Simulation summary

Ba3V2O8 (space group R-3m), +2% biaxial strain in the (0001) plane, other dimensions held | PBEsol | theoretical smallest direct gap 3.831 eV [measured: unstrained Ba3V2O8 (R-3m): optical gap 3.57 eV (powder, diffuse reflectance edge)]
KYTe2 (space group R3m, rhombohedral) | r2SCANh | theoretical smallest direct gap 2.998 eV
CsAgMgTe2 (space group I-4m2, tetragonal), uniaxial strain ε = +3% along [100] | PBEsol+D3(BJ)-ATM | theoretical smallest direct gap 1.704 eV
ZnN6 (space group P2_1/c, monoclinic), under biaxial strain of +1% in the (001) plane | Hartree-Fock | theoretical smallest direct gap 12.91 eV
Al7P2As2Sb3 (space group I-4m2, tetragonal) | AM05 | theoretical smallest direct gap 0.837 eV
AlSbO4 (space group I-4, tetragonal) | HSE06@PBE | theoretical smallest direct gap 5.140 eV
C4H4O2 (space group P2_1, monoclinic), under biaxial strain of +1% in the (001) plane | r2SCAN+rVV10 | theoretical smallest direct gap 3.941 eV
KInH2F4 (space group I422) | PBEsol | theoretical smallest direct gap 3.960 eV
CuHg2InSe4 (space group I-4, tetragonal), under biaxial strain of +0.5% in the (001) plane | HSE06 | theoretical smallest direct gap 0.272 eV | energy relative to the unstrained cell 0.267 meV/atom | mean in-plane stress, positive in tension 0.324 GPa
MgSnAsSb (space group R3m, rhombohedral) | HISS+SOC | theoretical smallest direct gap 0.699 eV
N3Cl (space group Cmc21), at 8 GPa | HSE06+D3 | theoretical smallest direct gap 3.329 eV
NOBr (space group Pnma, orthorhombic) | HSE06+D3(BJ) | theoretical smallest direct gap 2.366 eV
SnZnSe2 (space group P3m1, trigonal) | rev-vdW-DF2 | theoretical smallest direct gap 0.243 eV
AlPO2S2 (space group P1, triclinic) | PBEsol | theoretical smallest direct gap 3.498 eV
YCd2AsO6 (space group R3, rhombohedral), in the unit cell of YCd2SbO6 | HSE06 | theoretical smallest direct gap 2.992 eV
Sr4SSe3 (space group Pmmm, orthorhombic) | LDA | theoretical smallest direct gap 2.097 eV
PN2F5 (space group Immm, orthorhombic) | HSE06+D3(BJ) | theoretical smallest direct gap 9.430 eV
C4H10N4Se2 (space group P-1, triclinic), under an applied pressure of 4 GPa | HSE06+D3 | theoretical smallest direct gap 3.922 eV | hole mass (harmonic mean over directions) 1.422 m_e
K2NaNbO4 (space group I-4, tetragonal), (100) surface plane, thickness t = 8.6 Å | HSE12s | theoretical smallest direct gap 4.877 eV
BiHBrI (space group P3m1, trigonal) | r2SCANh | theoretical smallest direct gap 1.732 eV
BaAlGaSe4 (space group Ama2, orthorhombic), uniaxial strain ε = -3% along [001] | HSE06 | theoretical smallest direct gap 3.523 eV
SnZrCl6 (space group R-3, rhombohedral) | PBEsol | theoretical smallest direct gap 2.232 eV
VIrSn (space group F-43m, cubic) | LDA | theoretical smallest direct gap 0.908 eV
InAlSb2 (space group P-4m2, tetragonal), under biaxial strain of +1.6% in the (001) plane | HSE06 | theoretical smallest direct gap 1.028 eV | energy relative to the unstrained cell 3.820 meV/atom | mean in-plane stress, positive in tension 1.173 GPa